Calculated properties

Within r²SCAN+rVV10, SrMo2O5(SeO3)2 (P-1) is found to have a frequency-pressure slope of the highest phonon mode of 2.6 cm-1/GPa, a mode Grüneisen parameter γ of the highest optical phonon of 0.08, a minimum phonon Gruneisen parameter with a low-frequency cutoff of 50 cm-1 of -0.08 and a K_0 of 33 GPa. Experiment gives CaCrO4 (I41/amd) a bulk modulus of 103.7 GPa (powder, energy-dispersive X-ray diffraction in a diamond anvil cell). chromatite (CaCrO4) was studied in DFT (r2SCAN), where its frequency-pressure slope of the highest phonon mode equals 5.4 cm-1/GPa, its mode Grüneisen parameter γ of the highest optical phonon equals 0.45, its minimum phonon Gruneisen parameter with a low-frequency cutoff of 50 cm-1 equals -13.3 and its K_0 equals 78 GPa. Within DFT (r2SCAN), ScIrO4 (P21/c) is found to have a frequency-pressure slope of the highest phonon mode of 6.2 cm-1/GPa, a mode Grüneisen parameter γ of the highest optical phonon of 1.68, a minimum phonon Gruneisen parameter with a low-frequency cutoff of 50 cm-1 of -4.7 and a K_0 of 192 GPa. Ba3Mn2O8 (R-3m) was studied in r²SCAN+U, where its frequency-pressure slope of the highest phonon mode equals 4.3 cm-1/GPa, its mode Grüneisen parameter γ of the highest optical phonon equals 0.40, its minimum phonon Gruneisen parameter with a low-frequency cutoff of 50 cm-1 equals 0.09 and its K_0 equals 78 GPa.